First-principles data

| Compound | Symmetry | Case | experiment | Functional | Result |
|---|---|---|---|---|---|
| B1 ZrC | - | - | - | DFT (r2SCAN) | density of states N(E) averaged over approximately E$_{F}$ ± 0.2 eV 0.133 states/eV per atom; direction-averaged ω$_{p}$ 3.223 eV; product of resistivity and electron mean free path, averaged over directions 32.47 10⁻¹⁶ Ω m² |
| intermetallic ScPd$_{2}$Sn | Fm$\bar{3}$m | lattice fixed to that of YPd$_{2}$Sn | - | revTPSS | density of states N(E) averaged over approximately E$_{F}$ ± 0.2 eV 0.500 states/eV per atom; Fermi-surface average of v$_{F}$ 5.040 10⁵ m/s |
| intermetallic HfZn$_{3}$ | Fm$\bar{3}$m | - | - | DFT-LDA | density of states N(E) averaged over approximately E$_{F}$ ± 0.2 eV 0.251 states/eV per atom; Fermi-surface average of v$_{F}$ 6.164 10⁵ m/s; Voigt–Reuss–Hill shear modulus 45.89 GPa; polycrystalline Young's modulus (Hill) 123.8 GPa; Poisson's ratio from the Hill-averaged bulk and shear moduli 0.349; longitudinal acoustic velocity (polycrystalline average) 4.271 km/s |
| lithium silver silicide (LiAg$_{2}$Si) | Fm$\bar{3}$m | - | - | DFT (r2SCAN) | density of states N(E) averaged over approximately E$_{F}$ ± 0.2 eV 0.235 states/eV per atom; Fermi-surface average of v$_{F}$ 11.29 10⁵ m/s |
| Ta2GeSi3 | P4mm | on the lattice of W2GeSi3 | - | DFT (PBEsol) | density of states N(E) averaged over approximately E$_{F}$ ± 0.2 eV 0.260 states/eV per atom; direction-averaged ω$_{p}$ 5.741 eV; ħω_p,ab 6.055 eV; c-axis unscreened plasma energy 5.055 eV; product of resistivity and electron mean free path, averaged over directions 12.49 10⁻¹⁶ Ω m²; ρλ perpendicular to the c-axis 11.55 10⁻¹⁶ Ω m² |
| CsCl-type LiAg | - | - | - | PBE+D3(BJ) | density of states N(E) averaged over approximately E$_{F}$ ± 0.2 eV 0.295 states/eV per atom; direction-averaged ω$_{p}$ 7.818 eV; product of resistivity and electron mean free path, averaged over directions 9.082 10⁻¹⁶ Ω m² |
| rock-salt TaC | Fm-3m | at 4 GPa | TaC (Fm-3m) at ambient pressure: plasma energy 7.9 eV (fit to optical phase data) | DFT (PBEsol) | density of states N(E) averaged over approximately E$_{F}$ ± 0.2 eV 0.308 states/eV per atom; Fermi-surface average of v$_{F}$ 9.724 10⁵ m/s; direction-averaged ω$_{p}$ 8.352 eV; product of resistivity and electron mean free path, averaged over directions 6.911 10⁻¹⁶ Ω m² |
| titanium niobium nitride (TiNb$_{2}$N$_{3}$) | P$\bar{6}$m2 | - | - | DFT (r2SCAN) | density of states N(E) averaged over approximately E$_{F}$ ± 0.2 eV 0.378 states/eV per atom; Voigt–Reuss–Hill shear modulus 197.8 GPa; polycrystalline Young's modulus (Hill) 489.2 GPa; second-order elastic constant C$_{11}$ 577.3 GPa; second-order elastic constant C$_{12}$ 185.2 GPa; second-order elastic constant C$_{13}$ 118.3 GPa |